| formula | space group | system | method | remark | theoretical band gap [eV] | observed |
|---|---|---|---|---|---|---|
| PuTlNa2I6 | #146 | - | r2SCAN+U | - | 1.59 | - |
| V2CaO6 | #12 | based on the r2SCAN crystal structure | B3LYP | it relaxed far from the starting structure | 4.76 | - |
| AlMo(PO4)3 | R-3 | - | r2SCAN meta-GGA | - | 1.95 | - |
| InPd2Gd | #225 | +2% biaxial (001) strain at constant perpendicular cell length | WC | - | 0.00 | - |
| InMnTlBr4 | #11 | - | r2SCAN+U+rVV10 | - | 3.11 | - |
| FeNa3KH6 | #166 | - | HSE06 hybrid DFT | - | 2.70 | - |
| BiIn2As | #115 | - | HSE06 hybrid DFT | - | 0.00 | - |
| TiBaO3 | #38 | - | HSE06 hybrid DFT | - | 3.74 | TiBaO3 (P4mm): band gap 3.2 eV |
| RuSe2 | #205 | - | r2SCAN0 | - | 2.42 | band gap 0.9 eV |
| AlGaInN3 | #24 | - | GW (G0W0@r2SCAN) | doubtful: a label or description may not fit the structure that was computed | 2.44 | - |
| Na2Li2SSe | P4mm | - | evGW0@r2SCAN | - | 4.84 | - |
| NaBeP | P4/nmm | (100) surface, 11.2 Å film | vdW-DF3-opt1 | - | 1.27 | - |